DFT results

gallium(III) selenide (Ga$_2$Se$_3$) (I4$_1$md, tetragonal) / DFT-PBEsol / lowest q = 0 optical phonon frequency ν$_{opt}$ (minus sign if imaginary) 42.58 1/cm / relative permittivity ε$_r$ (electronic contribution, averaged over directions) 6.254 / n$_{avg}$ (long-wavelength limit, mean over directions) 2.501 / birefringence (n$_e$ − n$_o$) -0.101 [measured: Ga2Se3 (F-43m): refractive index 2.7 (Wemple-DiDomenico fit to the index from reflectance below the gap); Ga2Se3 (phase not stated): electronic permittivity 8.9]